r²SCAN gives tetragonal La-Rh-Pb compound LaRh₂Pb₂ (space group P4/nmm, No. 129) a volume of 23 Å³ per atom.
r2SCAN+U predicts that NiMnVO5 (space group C2/c) has a volume of 12 Å³ per atom.
r²SCAN predicts that tetragonal Y-Mo-Al compound YMo₂Al₄ (space group I4/mmm, No. 139) has a volume of 17 Å³ per atom.
r²SCAN predicts that LaPdP (space group P63/mmc) has a volume of 21 Å³ per atom.
PET-MAD-S 1.6 (machine-learned potential) predicts that rhombohedral Al₄C₃ has a volume of 12 Å³ per atom. In experiments on it, the volume is 11.42 Å³/atom (diffraction).
r2SCAN+rVV10 predicts that orthorhombic KCu₄P₂ (potassium copper phosphide) (space group Cmmm, No. 65) has a volume of 17 Å³ per atom.
r2SCAN+rVV10 predicts that YbAg (space group Pm-3m) has a volume of 23 Å³ per atom. Experiment gives it a volume of 24.89 Å³/atom (diffraction).
r²SCAN predicts that hexagonal Rb₂ThF₆ (rubidium thorium fluoride) (space group P6̄2m, No. 189) has a volume of 17 Å³ per atom. Experiment gives Rb2ThF6 (P-62m) a volume of 17.29 Å³/atom (diffraction).
vdW-DF-cx gives tetragonal ordered Ge₀.₅Si₀.₅C (space group P4̄m2, No. 115) a volume of 11 Å³ per atom.
r²SCAN predicts that monoclinic Li₃AgCr₂O₈ (lithium silver chromium oxide) (space group C2/m, No. 12) has a volume of 12 Å³ per atom.
PET-OMAD-S (machine-learned potential) predicts that rock-salt HLi (P = 20 GPa) has a volume of 6 Å³ per atom. Measurements on HLi (Fm-3m) at ambient pressure find a volume of 8.45 Å³/atom (diffraction).
r²SCAN predicts that tetragonal La₂FeOsN₅ (lanthanum iron osmium nitride) (space group P4/mmm, No. 123) has a volume of 13 Å³ per atom.